Benchmark for rock-salt SrO

### Entropy at 300 K
| source | value | notes |
|---|---|---|
| DFT (PBE) | 56.88 J/(K mol SrO) | calculated |
| DFT (PBEsol) | 54.84 J/(K mol SrO) | calculated |
| r2SCAN meta-GGA | 54 J/(K mol SrO) | calculated |
| PET-OMAD-S (machine-learned potential) | 56.62 J/(K mol SrO) | calculated |
| DFT-LDA | 53.06 J/(K mol SrO) | calculated |
| experiment | 54.4 J/(mol K) | standard entropy, 298.15 K, evaluated compilation |
| experiment | 54.9 J/(mol K) | standard entropy, 298 K |
| experiment | 55.5 J/(mol K) | standard entropy, cubic, 298 K |
| experiment | 54.43 J/(mol K) | standard entropy, 298 K |

### C11
| source | value | notes |
|---|---|---|
| r2SCAN meta-GGA | 185 GPa | calculated |
| PBE0 | 177 GPa | calculated |
| DFT (PBEsol) | 185.5 GPa | calculated |
| r2SCAN+rVV10 | 194 GPa | calculated |
| r2SCAN+D3(BJ) | 194 GPa | calculated |
| revPBE | 144 GPa | calculated |
| PET-OMAD-S (machine-learned potential) | 173.5 GPa | calculated |
| rVV10 | 177 GPa | calculated |
| PBEsol+D3(BJ) | 212.8 GPa | calculated |
| B3PW91 | 175.8 GPa | calculated |
| vdW-DF3-opt2 | 186 GPa | calculated |
| HSE06 hybrid DFT | 175.6 GPa | calculated |
| revPBE+D3 | 176 GPa | calculated |
| DFT (PBE) | 160.9 GPa | calculated |
| experiment | 173 GPa | - |
| experiment | 160.1 GPa | cubic, single crystal, 300 K |

### Lattice thermal conductivity at 300 K
| source | value | notes |
|---|---|---|
| Boltzmann equation in PBEsol | 11.51 W/(m K) | calculated |
| Boltzmann equation in r2SCAN | 13.4 W/(m K) | calculated |
| DFT (PBEsol) | 12.17 W/(m K) | calculated |
| PET-OMat-S (machine-learned potential) | 9.52 W/(m K) | calculated |
| Boltzmann equation in the hybrid HSE06, by the Boltzmann equation in HSE06 | 11.65 W/(m K) | calculated |
| Boltzmann equation in r2SCAN+rVV10 | 15.69 W/(m K) | calculated |
| PET-MAD-S 1.6 (machine-learned potential) | 12.96 W/(m K) | calculated |
| Slack's formula on r2SCAN's elastic constants | 37.9 W/(m K) | calculated |
| r2SCAN meta-GGA | 13 W/(m K) | calculated |
| experiment | 10 W/(m K) | thermal conductivity, ceramic, 298 K |
| experiment | 12 W/(m K) | thermal conductivity, 300 K |
| experiment | 5 W/(m K) | thermal conductivity, cubic, 293 K |
| experiment | 11 W/(m K) | thermal conductivity, rocksalt, 270 K |

### Heat capacity at 300 K
| source | value | notes |
|---|---|---|
| DFT-LDA | 45.28 J/(K mol SrO) | calculated |
| r2SCAN meta-GGA | 45.48 J/(K mol SrO) | calculated |
| DFT (PBEsol) | 45.76 J/(K mol SrO) | calculated |
| first-order quasi-harmonic phonons in HSE06 (with r2SCAN's k-mesh correction) | 45.8 J/(K mol SrO) | calculated |
| r2SCAN, quasi-harmonic to first order, at constant pressure, with the electrons' part, if any | 45.6 J/(K mol SrO) | calculated |
| DFT (PBE) | 46.24 J/(K mol SrO) | calculated |
| PET-OMAD-S (machine-learned potential) | 46 J/(K mol SrO) | calculated |
| experiment | 45.03 J/(mol K) | heat capacity, 298 K |
| experiment | 45 J/(mol K) | heat capacity, 298 K |
| experiment | 44.736 J/(mol K) | heat capacity, 298 K, from polynomial fit against temperature |

### Melting point
| source | value | notes |
|---|---|---|
| r2SCAN meta-GGA | 2676 K | calculated |
| experiment | 2650 °C, or 2923 K | - |
| experiment | 2804 K | handbook value |

### Electron mass
| source | value | notes |
|---|---|---|
| PBE+D3 | 0.507 m_e | calculated |
| rMGGAC | 0.515 m_e | calculated |
| DFT (PBE) | 0.521 m_e | calculated |
| GLLB-SC | 0.577 m_e | calculated |
| r2SCAN meta-GGA | 0.516 m_e | calculated |
| AM05 | 0.509 m_e | calculated |
| PW91 | 0.526 m_e | calculated |
| HSE06 hybrid DFT | 0.502 m_e | calculated |
| DFT-LDA | 0.501 m_e | calculated |
| LDA (VWN) | 0.5 m_e | calculated |
| rSCAN | 0.515 m_e | calculated |
| MVS | 0.51 m_e | calculated |
| DFT (PBEsol) | 0.499 m_e | calculated |
| PBE+D3(BJ) | 0.526 m_e | calculated |
| experiment | 0.77 m_e | polaron, Hall mobility |

### Young's modulus
| source | value | notes |
|---|---|---|
| HSE06 hybrid DFT | 147 GPa | calculated |
| DFT (PBE) | 136.5 GPa | calculated |
| vdW-DF2 | 136.3 GPa | calculated |
| DFT (PBEsol) | 147.8 GPa | calculated |
| SCAN | 156 GPa | calculated |
| r2SCAN meta-GGA | 148 GPa | calculated |
| B3PW91 | 145.6 GPa | calculated |
| optB88-vdW | 153.8 GPa | calculated |
| PET-MAD-S 1.6+D3(BJ) (machine-learned potential) | 150.5 GPa | calculated |
| r2SCAN+D3(BJ) | 152.8 GPa | calculated |
| DFT-LDA | 159.9 GPa | calculated |
| PBE0 | 147 GPa | calculated |
| vdW-DF3-opt2 | 148 GPa | calculated |
| MS2 | 150 GPa | calculated |
| experiment | 143 GPa | cubic, polycrystal, 293 K, isotropic average from single-crystal data |

### Volume
| source | value | notes |
|---|---|---|
| BLYP | 18.07 Å³/atom | calculated |
| PBE0 | 17.1 Å³/atom | calculated |
| DFT (PBE) | 17.54 Å³/atom | calculated |
| DFT (PBEsol) | 16.9 Å³/atom | calculated |
| SevenNet-0+D3(BJ) (machine-learned potential) | 17.2 Å³/atom | calculated |
| optB86b-vdW | 17.12 Å³/atom | calculated |
| SCAN+rVV10 | 17.06 Å³/atom | calculated |
| HSE06+D3 | 16.47 Å³/atom | calculated |
| OFR2 | 16.95 Å³/atom | calculated |
| PET-MAD-S 1.6 (machine-learned potential) | 17.22 Å³/atom | calculated |
| DFT-LDA | 16.34 Å³/atom | calculated |
| PET-OMATPES (a learned potential that was trained on r2SCAN), at its own relaxed structure and not DFT's | 17.25 Å³/atom | calculated |
| r2SCAN meta-GGA | 17.17 Å³/atom | calculated |
| HSE06 hybrid DFT | 17.12 Å³/atom | calculated |
| experiment | 14.99 Å³/atom | diffraction |

### LO phonon
| source | value | notes |
|---|---|---|
| r2SCAN+D3 | 476 cm⁻¹ | calculated |
| revPBE | 437 cm⁻¹ | calculated |
| DFT-LDA | 473 cm⁻¹ | calculated |
| B3LYP | 467 cm⁻¹ | calculated |
| r2SCANh | 478 cm⁻¹ | calculated |
| DFT (PBEsol) | 459 cm⁻¹ | calculated |
| r2SCAN+rVV10 | 477 cm⁻¹ | calculated |
| PBE0 | 475 cm⁻¹ | calculated |
| r2SCAN meta-GGA | 470 cm⁻¹ | calculated |
| r2SCAN+D4 | 473 cm⁻¹ | calculated |
| revPBE+D3 | 461 cm⁻¹ | calculated |
| DFT (PBE) | 446 cm⁻¹ | calculated |
| HSE06 hybrid DFT | 474 cm⁻¹ | calculated |
| PBE+D3 | 459 cm⁻¹ | calculated |
| experiment | 487 cm⁻¹ | approximate, from high-frequency cut-off, second-order Raman |
| experiment | 14.47 THz, or 482.7 cm⁻¹ | rock salt, 300 K, inelastic neutron scattering |
| experiment | 472 cm⁻¹ | - |
| experiment | 480 cm⁻¹ | rocksalt |